Computed values

Calculations on orthorhombic NaAlI₄ (Pnma) with r2SCAN+rVV10 yield a net magnetization of 0.00 μB per atom.

With r2SCAN shifted to the HSE06 gap, we obtain for monoclinic CuZn(SO₄)₂ (P2₁/c) a direct absorption edge (α = 1 μm⁻¹) of 3.96 eV, a calculated absorption onset energy minus bandgap of 0.04 eV, a direct absorption edge (α = 10 μm⁻¹) of 4.11 eV, a direct absorption coefficient at 589 nm of 0.00 per μm and a theoretical maximum power conversion efficiency of a 0.5 μm thick solar cell from direct absorption of 0.0 %.

Calculations on monoclinic CsBi₅Co₆O₁₇ (C2) with HSE06 yield a calculated VBM–CBM gap of 1.17 eV.

With r²SCAN, we obtain for Y2HfIr2In3 (Amm2) a NN Hf–Ir separation of 2.71 Å, a NN Ir–In separation of 2.90 Å and a NN Y–Ir separation of 2.95 Å.

With r2SCAN with HSE06 band edges, we obtain for a F-on-S substitution (F_S) in sinnerite (Cu₆As₄S₉) (1a (0.25, 0.49, 1.01)) (remark: further charges may be stable) a 0–0 transition energy for electron capture starting from charge state 0 of 0.80 eV and a relaxation energy for electron capture in charge state 0 of 0.86 eV.

With r²SCAN, we obtain for LaCoAl2 (Cmcm) a NN La–Co separation of 2.47 Å and a NN Co–Al separation of 2.51 Å.

With r²SCAN, we obtain for monoclinic YRhZn₁₁ (C2/m) a shear modulus μ of 49.3 GPa, a tensile modulus of 128 GPa, a Poisson's ratio (μ) of 0.29, a ρ of 7.68 g/cc, a bulk modulus under hydrostatic loading of 103 GPa and a universal anisotropic index of 0.42.

With r²SCAN, we obtain for cubic TaFeIrAl (F4̄3m) a net magnetization of 0.00 μB per atom.

With r²SCAN, we obtain for monoclinic Na₃La₂US₆ (C2/m) a Vzz at the La nucleus of 4.85 ×10²¹ V/m², a La quadrupolar asymmetry parameter ηQ of 0.15, a magnitude of CQ(La) of 24.2 MHz and a frequency of the uppermost La NQR line of 5.17 MHz.

With r2SCAN+rVV10, we obtain for hexagonal Li₂Ni₁₂P₇ (P6̄) an ωp,mid/ωp,max (principal values) of 0.67, a solar absorptance of a flat surface of 42 %, a daylight transmittance at a film thickness of 10 nm of 28 %, a −ε′/ε″ (633 nm) of 0.11, a reflectivity at 633 nm of 54 % and a reflectance contrast between polarisations at 633 nm of 12 points.

With r2SCAN+rVV10, we obtain for monoclinic Cs₃TlIn₂I₆ (C2/m) a Vzz at the Tl nucleus of 2.45 ×10²¹ V/m², a Tl quadrupolar asymmetry parameter ηQ of 0.02, a Vzz at the In nucleus of 0.89 ×10²¹ V/m², an In quadrupolar asymmetry parameter ηQ of 0.01, a magnitude of CQ(In) of 16.6 MHz and a frequency of the uppermost In NQR line of 2.76 MHz.

With r²SCAN, we obtain for Ba2AuIn3 (Cm) a partial DOS of Ba 5d states at EF per eV and Ba atom of 0.70, a partial DOS of Au 5d states at EF per eV and Au atom of 0.081, a partial DOS of In 5s states at EF per eV and In atom of 0.043 and a partial DOS of In 5p states at EF per eV and In atom of 0.63.

With r²SCAN, we obtain for tetragonal ScZr₂Au (P4mm) a shear modulus μ of 42.2 GPa, a tensile modulus of 110 GPa, a Poisson's ratio (μ) of 0.31, a ρ of 8.13 g/cc, a bulk modulus under hydrostatic loading of 96.5 GPa and a universal anisotropic index of 1.1.

With r2SCAN with HSE06 band edges, we obtain for a Cs vacancy (V_Cs) in rhombohedral CsMgH₃ (R3̄m) (3a (0, 0, 0)) (remark: further charges may be stable) a 0–0 transition energy for electron capture starting from charge state 0 of 2.58 eV and a relaxation energy for electron capture in charge state 0 of 2.85 eV.

With r²SCAN, we obtain for tetragonal BaRu₂P₂ (I4/mmm) a worst-axis resistivity scaling figure of merit ρ0 × λ of 34.4 ×10⁻¹⁶ Ω m².

Calculations on RbMgCd3Sb3 (Pmm2) with r2SCAN+rVV10 yield a VB1–VB2 splitting of 0.00 eV.

With r²SCAN, we obtain for triclinic CaAgF₅ (P1̄) an Ag 4d orbital occupancy per atom of 8.9, a silver 4d band centre (filled states only, valence band top at zero) of -3.29 eV, a F 2p orbital occupancy per atom of 5.6 and a fluorine 2p band centre (filled states only, valence band top at zero) of -2.08 eV.

Calculations on a Ni interstitial (Niᵢ) in a-In₂O₃ with HSE06 (remark: this method missed its lab check; a learned potential made the glass; often inside a band) yield a standard deviation over sites of the vertical charge transition level above the VBM, charge +2 to +3 of 0.20 eV.

With r2SCAN+rVV10, we obtain for a-HZO (Hf:Zr = 62:38) (remark: a learned potential made the glass) an isochoric specific heat capacity from harmonic phonons at 500 K of 0.377 J/(g K) and an isochoric specific heat capacity from harmonic phonons at 600 K of 0.390 J/(g K).

Calculations on tetragonal Fe₂B(101) deposited on cubic LiZnN(110) with r2SCAN+rVV10 with HSE06 band edges (remark: this method failed a lab check: a barrier's change between two metals on one substrate) yield an Ec − EF at the interface of 0.421 eV and an EF − Ev at the interface of 1.48 eV.

With SevenNet-l3i5 (machine-learned potential), we obtain for δ-AuSn (P6₃/mmc) (uniaxial strain ∥ [11̄00]: +2%) (remark: without LO-TO splitting) a highest-frequency Γ mode without LO–TO splitting of 109 cm^-1.

Calculations on tetragonal YBiO₂Br₂ (P4mm) with r2SCAN+rVV10 yield a hole eff. mass (ab plane) of 1.2 mₑ and a mh* along c of 8.1 mₑ.

With r²SCAN, we obtain for hexagonal Sc₄C₂BiSb (P6̄m2) a NN Sc–C separation of 2.30 Å, a NN Sc–Sb separation of 3.06 Å and a NN Sc–Bi separation of 3.18 Å.

With GGA-PBEsol, we obtain for KNa3SiCN4 (Cm) (remark: doubtful) an orientationally averaged effective hole mass (harmonic average) of 4.275 mₑ.

With r²SCAN, we obtain for cubic BeZn₃Te₄ (P4̄3m) (+3% biaxial strain parallel to (001)) a calculated VBM–CBM gap of 1.97 eV.

With r²SCAN, we obtain for Mg4P6ON12 (I-43m) a magnesium phonon band centre of 307 cm^-1, a phosphorus phonon band centre of 596 cm^-1, an oxygen phonon band centre of 375 cm^-1 and a nitrogen phonon band centre of 679 cm^-1.

Calculations on CsAgYBr6 (C2) with r2SCAN+rVV10 yield a formation energy of -1.48 eV atom⁻¹.

Calculations on the (110) surface plane of K-phase YSiO₂N (C2/c) (N termination above Si, from the bulk band edges) with HSE06 yield an E_vac − E_CBM of 0.88 eV.

Calculations on Pm-3m TbHg(110) on Immm Sr2PdO3(001) with r2SCAN+rVV10 (remark: this method failed a lab check: work of separation) yield a work of separation of 1.67 J/m².

With r²SCAN, we obtain for Na3Cd2NpS6 (C2/m) a calculated VBM–CBM gap of 0.88 eV.

In the lab, Fe3Pt (Pm-3m) shows an ordered moment of 2.7 μB (for Fe). With LDA, we obtain for L12-ordered Fe₃Pt a density of electronic states g(E) within roughly 0.4 eV on either side of the Fermi level of 1.570 states/eV per atom, a spin polarisation of the electronic states near the Fermi level of -0.28 % and a largest on-site spin moment of 2.308 Bohr magnetons.

Calculations on orthorhombic BeHgMnSe₃ (Imm2) with GGA-PBEsol (remark: not the ground state) yield a formation energy of -0.35 eV atom⁻¹.